Zn5In (space group C2/m) by r2SCAN → energy above hull 86 meV/atom, cohesive energy 1.54 eV/atom, states at Fermi level 0.26 per eV per atom, unenhanced Sommerfeld coefficient 3.60 mJ/(mol K²), density 7.13 g/cm³
TiCu4 (space group I4/m) by PBEsol+DMFT → electronic heat capacity coefficient γ 7.060 mJ/(mol K²)
KV4O8 (space group I4/m) by r2SCAN → energy above hull 12 meV/atom, cohesive energy 5.87 eV/atom, states at Fermi level 0.36 per eV per atom, unenhanced Sommerfeld coefficient 11.0 mJ/(mol K²), density 4.28 g/cm³
Cr6Rh5Pt (space group Immm) by r2SCAN → cohesive energy 4.69 eV/atom, states at Fermi level 1.00 per eV per atom, unenhanced Sommerfeld coefficient 28.2 mJ/(mol K²), density 10.3 g/cm³, formation energy with spin-orbit coupling -0.205 eV/atom
MoSi2C3 (space group I-4m2) by PET-OMAD-S (machine-learned potential) → lowest optical phonon at the zone centre (negative if imaginary) 162.6 cm⁻¹, mean linear thermal expansion coefficient at 300 K 2.203 10⁻⁶/K, mean Grüneisen parameter at 300 K 0.576, heat capacity at constant pressure at 300 K 97.02 J/(mol K), entropy at 298.15 K 88.20 J/(mol K)
VCrCoPt (space group Pmmm) by r2SCAN → energy above hull 115 meV/atom, cohesive energy 4.87 eV/atom, states at Fermi level 0.89 per eV per atom, unenhanced Sommerfeld coefficient 8.36 mJ/(mol K²), density 11.09 g/cm³, formation energy with spin-orbit coupling -0.224 eV/atom
Ti3IrSe8 (space group R-3m) by r²SCAN+rVV10 → energy above hull 59 meV/atom, cohesive energy 4.69 eV/atom, states at Fermi level 0.37 per eV per atom, unenhanced Sommerfeld coefficient 10.4 mJ/(mol K²), density 6.07 g/cm³, formation energy with spin-orbit coupling -1.023 eV/atom
Zr7Cr (space group Cmmm), on the lattice of Ta7Cr by PBEsol+DMFT → electronic heat capacity coefficient γ 24.248 mJ/(mol K²)
BaMn2Ge2 (space group I4/mmm) by r2SCAN → energy above hull 0.0 meV/atom, cohesive energy 3.74 eV/atom, states at Fermi level 0.18 per eV per atom, unenhanced Sommerfeld coefficient 2.10 mJ/(mol K²), density 5.94 g/cm³
FeUO4 (space group Pca2_1) by r²SCAN+U → isochoric heat capacity (50 K) 19.8 J/(mol K), isochoric heat capacity (100 K) 54.6 J/(mol K), isochoric heat capacity (200 K) 101.4 J/(mol K), isochoric heat capacity (298 K) 122.4 J/(mol K), isochoric heat capacity (600 K) 141.6 J/(mol K), isochoric heat capacity (1000 K) 146.4 J/(mol K)
Y2NiGe6 (space group Amm2) by r2SCAN → energy above hull 24 meV/atom, cohesive energy 4.56 eV/atom, states at Fermi level 0.22 per eV per atom, unenhanced Sommerfeld coefficient 4.68 mJ/(mol K²), density 6.49 g/cm³
Nb3C4 (space group Immm) by PBEsol+DMFT → electronic heat capacity coefficient γ 8.778 mJ/(mol K²)
CaIn2As2 (space group R-3m) by PET-OMAD-S (machine-learned potential) → lowest optical phonon at the zone centre (negative if imaginary) 54.81 cm⁻¹, mean linear thermal expansion coefficient at 300 K 13.42 10⁻⁶/K, thermal expansion coefficient across the c axis at 300 K 14.57 10⁻⁶/K, thermal expansion coefficient along the c axis at 300 K 11.10 10⁻⁶/K, mean Grüneisen parameter at 300 K 1.300, heat capacity at constant pressure at 300 K 121.80 J/(mol K)
Ti4Nb3In (space group P4/mmm) by r2SCAN → energy above hull 37 meV/atom, cohesive energy 5.12 eV/atom, states at Fermi level 1.04 per eV per atom, unenhanced Sommerfeld coefficient 19.60 mJ/(mol K²), density 6.80 g/cm³
HfCu3 (space group Pmmn) by r2SCAN → energy above hull 35 meV/atom, cohesive energy 4.65 eV/atom, states at Fermi level 0.49 per eV per atom, unenhanced Sommerfeld coefficient 4.64 mJ/(mol K²), density 11.05 g/cm³, formation energy with spin-orbit coupling -0.138 eV/atom
A15 Nb3Ga (space group Pm-3n) by PBEsol+DMFT → electronic heat capacity coefficient γ 18.796 mJ/(mol K²) [measured: Sommerfeld coefficient = 46 mJ/(mol K²) (A15)]
ScGa6Al2 (space group P2_1/c) by r2SCAN → energy above hull 100 meV/atom, cohesive energy 3.27 eV/atom, states at Fermi level 0.31 per eV per atom, unenhanced Sommerfeld coefficient 6.66 mJ/(mol K²), density 5.37 g/cm³
orthorhombic perovskite SrMoO3 (space group Imma), under biaxial strain of -0.8% in the (001) plane by PBEsol+DMFT → electronic heat capacity coefficient γ 6.375 mJ/(mol K²) [measured: SrMoO3 (Imma): Sommerfeld coefficient = 7.9 mJ/(mol K²) (roughly, from the heat capacity, on single crystals)]
NbAl (space group P-6m2) by PET-OMAD-S (machine-learned potential) → entropy at 298.15 K 57.04 J/(mol K)
Sc4PSe3 (space group I4/mmm) by r2SCAN → energy above hull 23 meV/atom, cohesive energy 5.22 eV/atom, states at Fermi level 0.41 per eV per atom, unenhanced Sommerfeld coefficient 7.68 mJ/(mol K²), density 4.65 g/cm³
CaAuSi (space group C2/m) by r2SCAN → energy above hull 45 meV/atom, cohesive energy 4.09 eV/atom, states at Fermi level 0.34 per eV per atom, unenhanced Sommerfeld coefficient 2.40 mJ/(mol K²), density 7.24 g/cm³, formation energy with spin-orbit coupling -0.718 eV/atom
Sc6MnGa5 (space group Immm) by r2SCAN → energy above hull 65 meV/atom, cohesive energy 4.02 eV/atom, states at Fermi level 0.67 per eV per atom, unenhanced Sommerfeld coefficient 19.0 mJ/(mol K²), density 4.97 g/cm³
EuLuS2 (space group R-3m) by r2SCAN → energy above hull 0.0 meV/atom, cohesive energy 5.40 eV/atom, states at Fermi level 0.35 per eV per atom, unenhanced Sommerfeld coefficient 3.32 mJ/(mol K²), density 7.44 g/cm³
Ti3TaMg2C2 (space group P3m1) by PBEsol+DMFT → electronic heat capacity coefficient γ 19.040 mJ/(mol K²)